DFT results

Formula	Space group	Case	Theory	Volume [Å^3/atom]	experiment
Zn₄SO₃	P4̄3m	-	PBE	14.0	-
Al₂YSbSe₆	Pm	-	r²SCAN+rVV10	27.7	-
Na₅SiP₃	C2/m	-	r2SCAN	20.9	-
cubic aluminum phosphide	-	-	PBE	20.9	-
AgCs	Fm3̄m	-	PBE	58.0	-
InCr2VS6	R-3	-	r²SCAN+rVV10	18.8	-
AuRbCl₃	C2/m	-	r²SCAN+rVV10	28.1	-
hexagonal GaInO₃	P6₃/mmc	-	PET-OMat-S (machine-learned potential)	12.0	volume = 11.42 Å³/atom (diffraction)
Rh₃YH	Pm3̄m	-	r2SCAN	13.3	-
AlWHfC	P6̄m2	-	PBEsol	14.4	-
lutetium arsenate	I4₁/amd	-	PBE	13.0	volume = 12.53 Å³/atom (diffraction)
B₂NP	P3m1	at a pressure of 1.5 GPa	PBEsol	8.6	-
In₂AgNi₃	P6̄m2	-	MACE-MPA-0 (machine-learned potential)	17.2	-
ZB indium phosphide	-	[001] axis strained uniaxially by +1.5%	Vashishta (force field)	25.4	unstrained InP (F-43m): volume = 25.27 Å³/atom (diffraction)
Mn₂ZnMgO₄	Pm	-	r²SCAN+U	12.6	-
chalcopyrite AlInAs₂	I4̄2d	-	r²SCAN+rVV10	25.2	-
delafossite CuScO₂	R3̄m	-	PBEsol	12.6	volume = 12.75 Å³/atom (diffraction)
InNaSe₂	I4/mcm	-	LDA	23.5	InNaSe2 (R-3m): volume = 23.79 Å³/atom (diffraction)
AgTlSe	Cmce	-	r²SCAN+rVV10	25.0	AgTlSe (Pnma): volume = 25.11 Å³/atom (diffraction)
half-Heusler yttrium platinum bismuthide	-	-	LDA	23.9	-
lead sulfide	P6₃/m	-	PBE	38.5	PbS (Fm-3m): volume = 25.91 Å³/atom (150 K, diffraction)
PbSnSTe	Pm	SL with (m, n) = (2, 2)	PBE	32.3	-
Ba₃Te₂O₉	P6₃/mmc	-	r2SCAN	16.3	volume = 15.19 Å³/atom (diffraction)
Ga₂BAs₂Sb	I4̄m2	-	PBEsol	21.1	-